Calculations on LiWCl$_6$ (lithium tungsten chloride) in R3, no. 146 with r2SCAN yield a volume per atom of 25.0 Å3/atom. Experiment gives it a volume of 24.23 Å³/atom (293 K, diffraction).
Calculations on Hf$_2$NbCu intermetallic in P4/mmm, no. 123 with r2SCAN yield a volume per atom of 18.3 Å3/atom.